DFT results

With EAM (force field), we obtain for δ-Pd$_{2}$Al$_{3}$ (space group P$\bar{3}$m1) a volume per atom of 17.7 Å3/atom.

With r2SCAN, we obtain for orthorhombic LiAgS (space group Cmme) a volume per atom of 18.1 Å3/atom.

Calculations on ThCoSn (space group Pnma) with PBEsol yield a volume per atom of 20.6 Å3/atom.

Calculations on KCu4As (space group Cmcm) with r2SCAN+rVV10 yield a volume per atom of 16.8 Å3/atom.

With r2SCAN+U, we obtain for LiMnPO4 (space group Cmcm) a volume per atom of 10.4 Å3/atom. In the lab, LiMnPO4 (Pnma) shows a volume of 10.81 Å³/atom (diffraction).

Calculations on tetragonal Ge$_{2}$SiC (space group P$\bar{4}$m2) (-3% (001) biaxial strain) with PBEsol yield a volume per atom of 15.6 Å3/atom.

With r2SCAN, we obtain for tetragonal lithium tetraborate (Li$_{2}$B$_{4}$O$_{7}$) (space group I4$_{1}$cd) a volume per atom of 9.0 Å3/atom. When it is measured, the volume is 8.85 Å³/atom (diffraction).

Calculations on AgCuI2 (space group I4/mcm) with r2SCAN yield a volume per atom of 27.1 Å3/atom.

With r2SCAN+rVV10, we obtain for LiRhCuSb (space group F-43m) a volume per atom of 14.5 Å3/atom.

With r2SCAN, we obtain for tetragonal Mg$_{3}$Pd$_{2}$Bi (space group P4/mmm) a volume per atom of 19.4 Å3/atom.

Calculations on rhombohedral RuIr (space group R$\bar{3}$m) with rSCAN yield a volume per atom of 13.8 Å3/atom.

Calculations on cubic Cs$_{3}$SbTe$_{4}$ (space group I$\bar{4}$3m) with r2SCAN yield a volume per atom of 49.3 Å3/atom.